Computed values

beta-gallium oxyhydroxide (Pmn21, orthorhombic) by r²SCAN -> isochoric specific heat at 298 K 0.563 J/(g K)
LaOS (I4/mmm) by r²SCAN -> elastic constant (C11) 152 GPa, elastic constant (C12) 56.3 GPa, elastic constant (C13) 35.7 GPa, elastic constant (C33) 125 GPa, elastic constant (C44) 0.5 GPa, elastic constant (C66) 58.5 GPa
BAs(111)B/trigonal La2O3(0001) interface by r2SCAN+rVV10 -> work of separation 1.29 J/m², shortest distance across 1.34 Å, interface dipole 1.97 eV
scheelite-type yttrium arsenate by HSE06 -> calculated band gap 6.1 eV
LaPt3Si (I4mm, tetragonal) by r²SCAN -> volume 19 Å³/atom
RbAgReBr6 (P-31c, trigonal) by r2SCAN+rVV10 -> energy above hull 76 meV/atom, cohesive energy 3.07 eV/atom, density 4.63 g/cm³, formation energy with spin-orbit coupling -0.740 eV/atom
Cu5Ge (R32, rhombohedral), +2.4% biaxial (0001) strain at constant perpendicular cell length by HSE06 -> lowest optical phonon at the zone centre (negative if imaginary) 92.56 cm⁻¹
BaAgGa2Ge (Imm2) by r²SCAN -> elastic constant (C11) 91.6 GPa, elastic constant (C12) 36.8 GPa, elastic constant (C13) 44.4 GPa, elastic constant (C22) 88.7 GPa, elastic constant (C23) 37.2 GPa, elastic constant (C33) 92.4 GPa
Cs2Be2F7 (C2/m, monoclinic) by HSE06 -> calculated gap of one spin 9.56 eV
KNaTiO3 (C2/c, monoclinic) by Boltzmann equation in r2SCAN -> share of the lattice thermal conductivity that is tunnelling between modes at 300 K by the Boltzmann equation in r2SCAN 9.81 %, ratio of the lattice thermal conductivity in r2SCAN at 300 K in the best direction to that in the worst 2.04, lattice thermal conductivity in r2SCAN at 300 K in the worst direction 3.00 W/(m K), mean width of the phonons, as a share of their frequency, in r2SCAN at 300 K 3.1 %, mean lattice thermal conductivity at 300 K by the Boltzmann equation in r2SCAN 4.03 W/(m K)
KTl2Pa3S8 (R3m) by r2SCAN+rVV10 -> net magnetic moment 0.1 μB/atom
Mg3PdAu2Ga3 (P-62m, hexagonal) by r²SCAN -> interband ε2 (3 eV) 14, interband ε2 (5 eV) 4.4
SrZrN2 (I-42d, tetragonal) by r²SCAN -> distance to the next valence band 0.00 eV
BaSrZn2O2Se2 (P3m1, trigonal), Se vacancy (V_Se), position 1a, x/a = 0, y/b = 0, z/c = 0.7 by r2SCAN with HSE06 band edges -> transition level above valence band (+2/0) 1.79 eV, transition level below conduction band (+2/0) 1.34 eV, transition level above valence band (0/-1) 2.98 eV, transition level below conduction band (0/-1) 0.16 eV
Cmcm ZrSi2(010) on C2/c Li3TaO4(001) by r2SCAN+rVV10 (remark: this method failed a lab check: work of separation) -> work of separation 1.56 J/m²
Nb5Cr4Mn (P4/mmm, tetragonal) by r²SCAN -> magnetisation 0.23 T, spin polarisation at Fermi level -61 %
ZrTiPd2Cu2In2 (P-4m2, tetragonal) by r²SCAN -> field gradient Vzz (Cu) 0.63 ×10²¹ V/m², field gradient's asymmetry (Cu) 0.80, quadrupole coupling size (Cu) 3.35 MHz, highest NQR line (Cu) 1.84 MHz
CoRu2 (P-3m1), double counting: fixed, bands: pbesol, kelvin: 600 by PBEsol+DMFT at 600 K with a fixed double counting, paramagnetic -> paramagnet's gap by DMFT 0.0 eV, mass enhancement by DMFT 1.84, electronic heat capacity coefficient γ by DMFT, per formula unit 19.4 mJ/(mol K²), paramagnet's largest lasting local moment along one axis by DMFT 0.70 μB, largest instantaneous local moment along one axis by DMFT 1.63 μB
Ti2Sn (P63/mmc) by vdW-DF3-opt2 -> volume 18 Å³/atom; vs measured: volume 17.81 Å³/atom (diffraction)
TiNb2C2 (C2/c), (110) surface, 4.4 Å film by PBEsol -> surface energy 3.2 J/m2
indium monoselenide (Pnnm, orthorhombic) by r2SCAN+rVV10 -> density 6.07 g/cm³, energy above competing phases 16 meV/atom, cohesive energy 3.30 eV/atom; vs measured: InSe (phase not stated): density 5560 kg/m³
CaNbO3(10-11) surface (R3c, rhombohedral), O-terminated, with Nb, O and Ca beneath by r²SCAN -> work function 4.1 eV
V2O3F2 (P-1) by r2SCAN+U shifted to the HSE06 gap -> calculated onset above band gap 0.12 eV, onset of direct absorption at 10 per μm 2.65 eV, direct absorption at 589 nm 0.00 per μm, efficiency of an ideal solar cell 0.5 μm thick by direct absorption 15.3 %
Ga0.1875In0.8125As/Al0.0625In0.9375As heterojunction, (001) orientation, at the in-plane lattice constant of InAs0.9375Sb0.0625 by HSE06 + spin-orbit coupling -> electron barrier from the first layer into the second 0.059 eV, hole barrier from the first layer into the second 0.080 eV, calculated first layer's gap 0.212 eV, calculated second layer's gap 0.350 eV
Ca3Cu2Sn2P4 (P-3m1) by r2SCAN+rVV10 -> interband onset 1.46 eV, sunlight absorbed by an opaque piece 61 %, daylight through a 10 nm film 30 %, width of hyperbolic range 0.00 eV, mean interband ε2 from 800 to 2500 nm 0.39
Hf2TiIn (I4/mmm, tetragonal) by r²SCAN -> resistivity times mean free path along worst axis 53.3 ×10⁻¹⁶ Ω m²
GdSbSe (P4/nmm, tetragonal) by r2SCAN+rVV10 -> mean Bader basin volume (Gd) 17.7 Å³, mean Bader basin volume (Sb) 28.4 Å³, mean Bader basin volume (Se) 30.3 Å³
LaMg2 (P6/mmm, hexagonal) by r²SCAN -> width of hyperbolic range 0.00 eV, mean interband ε2 from 800 to 2500 nm 45
(NH4)2SnF6 (P-3m1) by r2SCAN+rVV10 -> electron mass (in the ab plane) 0.63 m_e, electron mass (along c) 0.64 m_e
PtS2 on HfS2 by r2SCAN+rVV10 with HSE06 band edges -> electron barrier from the lower sheet into the upper 0.580 eV
RhPSe (P213) by r²SCAN -> shear modulus (Hill average) 104.5 GPa, Young's modulus (Hill average) 257.1 GPa, elastic constant C11 346.1 GPa, elastic constant C12 65.21 GPa, elastic constant C44 85.62 GPa
Ca3Cu3(AsO4)4 (C2, monoclinic) by r2SCAN+U -> electrons per atom (filled shells, O 2p) 5.1, band centre from the valence band top (filled shells, O 2p) -2.46 eV